First-principles data

r2SCAN with spin–orbit coupling run on CuGa3P2Se2 (P-4m2) (remark: The undoped crystal's own electrons and holes change the coefficient by 10 μV/K or more up to 10¹⁹ per cm³ at 900 K, and the second set's often at heavier doping and lower temperature too. Those values hang on the gap, and on giving electrons and holes the same relaxation time. r2SCAN usually makes a gap too narrow. HSE06 gives these bands a gap of 1.53 eV) finished: intrinsic Seebeck coefficient at 600 K = -515 μV K⁻¹, intrinsic Seebeck coefficient at 900 K = -369 μV K⁻¹
DFT-r2SCAN run on KAu(SO4)2 (P-1, #2) finished: cell volume per atom = 14.1 Å^3/atom [measured: KAu(SO4)2 (C2/c): volume = 13.87 Å³/atom (diffraction)]
r2SCAN+rVV10 run on LiTlPuCl5 (C2/c) finished: first-neighbor distance r(Li–Cl) = 2.34 Å, first-neighbor distance r(Pu–Cl) = 2.71 Å, first-neighbor distance r(Tl–Cl) = 3.13 Å
MS-PBEl run on BaMg2Zn (R3m, #160) finished: electronic density of states near the Fermi level (within about 0.2 eV) = 0.810 states/eV per atom, average vF = 3.963 10⁵ m/s
DFT-r2SCAN run on Cs2RbMgF5 (Immm, #71) finished: per-atom electron population of the occupied Cs(5p) states = 5.9, band center ε_5p − E_VBM of occupied Cs states = -5.24 eV, per-atom electron population of the occupied Rb(4p) states = 6.0, band center ε_4p − E_VBM of occupied Rb states = -7.33 eV, per-atom electron population of the occupied F(2p) states = 5.8, band center ε_2p − E_VBM of occupied F states = -0.76 eV
DFT-r2SCAN run on CaIrGe2 (Immm, #71) finished: absorptive part of the interband relative permittivity at 0.5 eV = 54, absorptive part of the interband relative permittivity at 0.75 eV = 32, absorptive part of the interband relative permittivity at 1 eV = 26, absorptive part of the interband relative permittivity at 1.25 eV = 21, absorptive part of the interband relative permittivity at 1.5 eV = 21, absorptive part of the interband relative permittivity at 2 eV = 14
DFT-r2SCAN run on ordered Mg1.5Zn3.5Cu (R-3m, #166) finished: bulk modulus B0 = 86 GPa
derived from HSE06, and from the study of self-trapping (r2SCAN, with the carrier's self-interaction removed), with any spin-orbit correction run on Mg2Ge3O8 (P4_332, #212) finished: calculated band gap (including any spin-orbit correction) minus the self-trapped hole level depth = 3.13 eV
DFT-HSE06 run on NaGaSi (P6_3/mmc, #194) finished: calculated minimum direct energy gap = 0.941 eV
MEAM (force field) run on dhcp Pd (P63/mmc) (remark: without LO-TO splitting) finished: highest optical phonon frequency at Γ = 194 cm⁻¹
r2SCAN+D3(BJ) run on TiTe (P4/nmm, #129), two-dimensional (2D) nanosheet, layer count 2 finished: energy of cleavage = 0.67 J m⁻²
DFT-r2SCAN run on MnGeN2 (Pna21) finished: square root of the per-axis mean-square displacement (MSD) of Mn at 0 K = 0.043 Å, square root of the per-axis mean-square displacement (MSD) of Ge at 0 K = 0.034 Å, square root of the per-axis mean-square displacement (MSD) of N at 0 K = 0.051 Å
EAM (force field) run on B20 PtAl (P213) (remark: without LO-TO splitting) finished: highest optical phonon frequency at Γ = 308 cm⁻¹
DFT-r2SCAN run on Cu2CrGaO4 (C2/m, #12), substitutional Pb on the Cu site, 1 out of 8 (remark: doubtful) finished: calculated largest eigenvalue gap in the neighborhood of the Fermi level = 0.369 eV [measured: CuGa0.5Cr0.5O2 (alloy, rhombohedral delafossite, R-3m): optical gap = 3.13 eV (film, 300 K, UV-Vis transmittance)]
r2SCAN with spin–orbit coupling run on CaY2Se2S2 (P2/m, #10) finished: r2SCAN-calculated gap including spin-orbit effects = 1.81 eV
DFT-r2SCAN run on Sc4MgHf (P4/mmm, #123) finished: plasma energy ħω_p = 2.18 eV, square root of the mean-square Fermi velocity = 2.62 ×10⁵ m/s, electrical resistivity times electron MFP = 29.2 ×10⁻¹⁶ Ω m², ħω_p,min = 0.82 eV, max. plasma freq. = 2.60 eV, ρ × λ (best axis) = 20.8 ×10⁻¹⁶ Ω m²
HSE06+D3(BJ) run on PtSTe (C2/m, #12), neutral Pt antisite on the S site, 36 atoms/cell finished: electronic density of states near the Fermi level (within about 0.4 eV) = 0.122 states/eV per atom
r2SCAN+rVV10 run on Ag2BiCl5 (C2/c, #15) finished: electron effective mass me* along the c direction = 0.42 mₑ, electron m* (∥ b) = 1.1 mₑ, effective electron mass along a* = 32 mₑ
DFT-r2SCAN run on LaZnGa6 (P4/mmm, #123) finished: formation energy per atom = -0.37 eV atom⁻¹
DFT-HSE06 run on Al4PAsSb2 (Cm, #8), +3% [001] uniaxial strain finished: calculated minimum direct energy gap = 1.615 eV, harmonic average of the effective mass of holes over crystal directions = 0.241 mₑ, elastic strain energy = 7.081 meV per atom, σ (uniaxial, tension positive) = 3.073 GPa
DFT-r2SCAN run on La4PN2 (Cmcm) finished: plasma energy ħω_p = 2.41 eV, square root of the mean-square Fermi velocity = 3.25 ×10⁵ m/s, electrical resistivity times electron MFP = 29.1 ×10⁻¹⁶ Ω m², ħω_p,min = 1.65 eV, max. plasma freq. = 3.17 eV, ρ × λ (best axis) = 18.0 ×10⁻¹⁶ Ω m²
DFT-PBEsol run on HgBe3STe3 (Amm2, #38) finished: cell volume per atom = 22.7 Å^3/atom
DFT-HSE06 run on wurtzite GaN (P63mc), Al on Ga's site next to Be on Ga's site finished: complex binding energy (energy cost of separating the pair) for Al_Ga[0] + Be_Ga[0] ⇌ (Al_Ga-Be_Ga)[0] = 0.00 eV, complex binding energy (energy cost of separating the pair) for Al_Ga[0] + Be_Ga[1-] ⇌ (Al_Ga-Be_Ga)[1-] = -0.02 eV
r2SCAN+rVV10 run on Ag5AuTe6 (P-1) finished: DOS at the Fermi level (SOC included) = 0.34 per eV per atom